Calculated properties

Within HSEsol, cubanite (CuFe₂S₃) is found to have a local spin moment on Fe of 3.50 μ_B. In experiments on it, the ordered moment is 3.2 μB (for Fe, roughly).

L12 Fe₃Pt was studied in r2SCANh, where its local spin moment on Fe equals 3.27 μ_B and its local spin moment on Pt equals 0.34 μ_B. When Fe3Pt (Pm-3m) is measured, the ordered moment is 2.7 μB (Cu3Au type, for Fe, 4.2 K, atomically ordered) and the ordered moment is 0.5 μB (Cu3Au type, for Pt, 4.2 K, atomically ordered).

Within revPBE+D3, TbFeO₃ (Pnma) (remark: 4f moments left out) is found to have a local spin moment on Fe of 3.55 μ_B. Measurements on TbFeO3 (Pnma) find an ordered moment of 4.8 μB (for Fe, 97 K).